Simulation summary

DFT (r2SCAN) gives PtScTaO6 [P42nm] (remark: without LO-TO splitting) a top optical phonon of 823 cm-1.
DFT (r2SCAN) predicts that CaNb2F11 [Ibam] (remark: has imaginary modes; without LO-TO splitting) has a top optical phonon of 643 cm-1.
MACE-MPA-0 (machine-learned potential) gives WMoRuCo [Pmm2] (remark: without LO-TO splitting) a top optical phonon of 169 cm-1.
hybrid DFT (HSE06) predicts that HgPb3S3Se [Pmmm] (remark: without LO-TO splitting) has a top optical phonon of 202 cm-1.
r2SCAN+rVV10 gives Si(SO4)2 [C2/m] (remark: without LO-TO splitting) a top optical phonon of 1402 cm-1.
hybrid DFT (HSE06) predicts that TiV4Nb [F-43m] (remark: without LO-TO splitting) has a top optical phonon of 289 cm-1.
DFT (PBEsol) predicts that SrGaB2O6 [R-3] ((0001) in-plane biaxial strain of -1%) (remark: without LO-TO splitting) has a top optical phonon of 1236 cm-1.
DFT (r2SCAN) predicts that LaSiO3F [P-62c] (remark: without LO-TO splitting) has a top optical phonon of 1145 cm-1.
DFT (PBEsol) predicts that CaZrF6 [C2/m] (remark: without LO-TO splitting) has a top optical phonon of 621 cm-1. In experiments on CaZrF6 (Fm-3m), the highest zone-centre phonon is 637 cm⁻¹ (powder, 295 K, micro-Raman).
DFT (r2SCAN) predicts that Ca3Al2N4 [C2/c] (remark: without LO-TO splitting) has a top optical phonon of 760 cm-1.
r2SCAN+U predicts that Sr2GaWO6 [P21/c] (remark: without LO-TO splitting) has a top optical phonon of 850 cm-1.
DFT (PBEsol) gives CsIO3 [R3m] (remark: without LO-TO splitting) a top optical phonon of 725 cm-1.